[DFT-PBEsol] HgZn2S3 [P3m1, No. 156] (remark: doubtful): ε∞ (isotropic average) = 7.735, average κL at 300 K = 2.563 W/(m K), phonon thermal conductivity κph in the plane normal to c at 300 K = 3.149 W/(m K), lattice thermal conductivity in the c direction at 300 K = 1.391 W/(m K), isotropic average of the lattice thermal conductivity tensor at 300 K in the absence of isotopic disorder = 2.641 W/(m K), polarization-averaged long-wavelength refractive index = 2.781
[DFT-PBEsol] Nb3VFe4Sb4 [P-43m, No. 215] (remark: doubtful): ε∞ (isotropic average) = 25.74, polarization-averaged long-wavelength refractive index = 5.073
[DFT-PBEsol] NaLi3O2 [Pn-3m, No. 224]: ε∞ (isotropic average) = 3.011, polarization-averaged long-wavelength refractive index = 1.735, linear birefringence (e-ray index minus o-ray index) = 0.000
[r2SCAN+D3(BJ)] MgCd2ZnTe4 [I-4]: ε∞ (isotropic average) = 6.800, polarization-averaged long-wavelength refractive index = 2.608
[DFT-PBE] TiO2 [P42/nmc]: ε∞ (isotropic average) = 7.860, polarization-averaged long-wavelength refractive index = 2.804, linear birefringence (e-ray index minus o-ray index) = -0.481 [observed: TiO2 (phase not stated): refractive index 2.9 (at 488 nm, 298 K), size of the birefringence 0.287 (single crystal); TiO2 (rutile, P42/mnm): electronic permittivity 7]
[DFT-PBEsol] lutetium orthotantalate (LuTaO4) [I-4m2, No. 119]: ε∞ (isotropic average) = 4.466, polarization-averaged long-wavelength refractive index = 2.113, linear birefringence (e-ray index minus o-ray index) = -0.105 [observed: LuTaO4 (M'-type fergusonite, P2/a, P2/c): electronic permittivity 4.18 (ceramic, 300 K, infrared reflectivity fit)]
[DFT-PBE] hafnium(IV) selenide (HfSe2) [P21/c, No. 14], biaxially strained by +2% in the (100) plane, cell otherwise fixed (remark: doubtful): ε∞ (isotropic average) = 12.91, polarization-averaged long-wavelength refractive index = 3.593 [observed: unstrained HfSe2 (P-3m1): electronic permittivity 7.25 (in the basal plane, FTIR micro-reflectance), refractive index 2.84 (at 589 nm, only one index listed)]
[RPBE] zinc germanium dinitride (ZnGeN2) [R-3m, No. 166] (remark: doubtful): ε∞ (isotropic average) = 9.264, polarization-averaged long-wavelength refractive index = 3.044 [observed: ZnGeN2 (alloy, P63mc): refractive index 2.35 (film, at 632.8 nm, rutile prism coupling)]
[DFT-PBEsol] Al2ScInN4 [P4mm, No. 99] (remark: doubtful): ε∞ (isotropic average) = 8.610, polarization-averaged long-wavelength refractive index = 2.934
[DFT-PBEsol] GaAlAs2 [P-4m2], on the lattice of GaAlP2 (remark: doubtful): ε∞ (isotropic average) = 10.48, polarization-averaged long-wavelength refractive index = 3.237
[DFT-PBE] HfO2 [P42/nmc]: ε∞ (isotropic average) = 5.024, polarization-averaged long-wavelength refractive index = 2.241, linear birefringence (e-ray index minus o-ray index) = -0.119 [observed: HfO2 (phase not stated): electronic permittivity 4 (from refractive index squared), refractive index 1.95 (infrared)]
[DFT-PBEsol] Li4H3Cl [Pm-3m]: ε∞ (isotropic average) = 3.759, polarization-averaged long-wavelength refractive index = 1.939, linear birefringence (e-ray index minus o-ray index) = 0.000
[DFT-PBEsol] tetragonal lead(II) titanate, +1.5% isotropic strain within the (001) plane: ε∞ (isotropic average) = 7.462, polarization-averaged long-wavelength refractive index = 2.732 [observed: unstrained PbTiO3 (P4mm): electronic permittivity 7 (300 K), refractive index 2.668 (ceramic, at 633 nm)]
[DFT-PBEsol] zinc silicon nitride (ZnSiN2) [R3m, No. 160] (remark: doubtful): ε∞ (isotropic average) = 6.056, polarization-averaged long-wavelength refractive index = 2.461 [observed: ZnSiN2 (Pna21): refractive index 2.179 (film, at 676.4 nm, in the basal plane, TE min guided mode, assumed to be n_x)]
[DFT-PBEsol] GaAl2P2Sb [Cm] (remark: doubtful): ε∞ (isotropic average) = 10.91, average κL at 300 K = 19.50 W/(m K), isotropic average of the lattice thermal conductivity tensor at 300 K in the absence of isotopic disorder = 19.82 W/(m K), polarization-averaged long-wavelength refractive index = 3.304
[DFT-PBEsol] BeHgS2 [P-4m2] (remark: doubtful): ε∞ (isotropic average) = 7.741, average κL at 300 K = 4.881 W/(m K), phonon thermal conductivity κph in the plane normal to c at 300 K = 6.180 W/(m K), lattice thermal conductivity in the c direction at 300 K = 2.283 W/(m K), isotropic average of the lattice thermal conductivity tensor at 300 K in the absence of isotopic disorder = 4.917 W/(m K), polarization-averaged long-wavelength refractive index = 2.782
[DFT (LDA)] Na4IF3 [Pm-3m, No. 221]: ε∞ (isotropic average) = 2.350, polarization-averaged long-wavelength refractive index = 1.533, linear birefringence (e-ray index minus o-ray index) = 0.000
[DFT-PBEsol] Al3PN2 [Cmc21]: ε∞ (isotropic average) = 6.873, average κL at 300 K = 55.30 W/(m K), isotropic average of the lattice thermal conductivity tensor at 300 K in the absence of isotopic disorder = 55.32 W/(m K), polarization-averaged long-wavelength refractive index = 2.622
[DFT-PBEsol] BaSrZrTiO6 [F-43m, No. 216]: ε∞ (isotropic average) = 5.519, polarization-averaged long-wavelength refractive index = 2.349, linear birefringence (e-ray index minus o-ray index) = 0.000
[DFT (LDA)] K2MgZnF6 [Fm-3m, No. 225]: ε∞ (isotropic average) = 2.269, polarization-averaged long-wavelength refractive index = 1.506, linear birefringence (e-ray index minus o-ray index) = 0.000
[DFT-PBEsol] lithium metatitanate (Li2TiO3) [C2/c, No. 15]: ε∞ (isotropic average) = 5.309, polarization-averaged long-wavelength refractive index = 2.304
[DFT-PBEsol] Pb2HfTiO6 [Pmm2, No. 25]: ε∞ (isotropic average) = 6.581, polarization-averaged long-wavelength refractive index = 2.565
[DFT (LDA)] Al4P3As [P-4m2], on the lattice of Ga4P3As: ε∞ (isotropic average) = 8.666, polarization-averaged long-wavelength refractive index = 2.944
[DFT-PBEsol] ScInN2 [P4/mmm, No. 123] (remark: doubtful): ε∞ (isotropic average) = 10.68, average κL at 300 K = 15.37 W/(m K), phonon thermal conductivity κph in the plane normal to c at 300 K = 16.51 W/(m K), lattice thermal conductivity in the c direction at 300 K = 13.09 W/(m K), isotropic average of the lattice thermal conductivity tensor at 300 K in the absence of isotopic disorder = 15.38 W/(m K), polarization-averaged long-wavelength refractive index = 3.268
[DFT-PBEsol] elemental silicon (Si), at 1.5 GPa: ε∞ (isotropic average) = 13.31, average κL at 300 K = 127.7 W/(m K), isotropic average of the lattice thermal conductivity tensor at 300 K in the absence of isotopic disorder = 134.3 W/(m K), polarization-averaged long-wavelength refractive index = 3.648, linear birefringence (e-ray index minus o-ray index) = 0.000 [observed: Si (Fd-3m) at ambient pressure: refractive index 3.49 (median index); Si (cubic, Fd-3m) at ambient pressure: electronic permittivity 11.7; Si (diamond cubic, Fd-3m) at ambient pressure: thermal conductivity 150 W/(m K) (300 K)]
[DFT-PBE] Cs3NaF4 [Pm-3m, No. 221]: ε∞ (isotropic average) = 2.215, polarization-averaged long-wavelength refractive index = 1.488, linear birefringence (e-ray index minus o-ray index) = 0.000
[DFT-PBEsol] Mg4SO3 [Pm-3m, No. 221]: ε∞ (isotropic average) = 3.923, polarization-averaged long-wavelength refractive index = 1.981, linear birefringence (e-ray index minus o-ray index) = 0.000
[DFT-PBEsol] zinc-blende AlAs [F-43m]: ε∞ (isotropic average) = 9.597, polarization-averaged long-wavelength refractive index = 3.098, linear birefringence (e-ray index minus o-ray index) = 0.000 [observed: electronic permittivity 8.16, refractive index 3.2 (sphalerite, at 540 nm)]
[DFT-PBEsol] zinc metagermanate (ZnGeO3) [R-3c, No. 167] (remark: doubtful): ε∞ (isotropic average) = 4.776, polarization-averaged long-wavelength refractive index = 2.185
[DFT-PBEsol] SrCaZnN2 [Cmcm] (remark: doubtful): ε∞ (isotropic average) = 6.503, polarization-averaged long-wavelength refractive index = 2.550
[DFT-PBEsol] AlB2P2As [I-4m2, No. 119] (remark: doubtful): ε∞ (isotropic average) = 10.41, average κL at 300 K = 109.8 W/(m K), phonon thermal conductivity κph in the plane normal to c at 300 K = 132.1 W/(m K), isotropic average of the lattice thermal conductivity tensor at 300 K in the absence of isotopic disorder = 111.8 W/(m K), polarization-averaged long-wavelength refractive index = 3.227
[DFT-PBEsol] silver tantalate (AgTaO3) [R-3c, No. 167], [0001] axis strained uniaxially by +1.5%: ε∞ (isotropic average) = 7.042, polarization-averaged long-wavelength refractive index = 2.654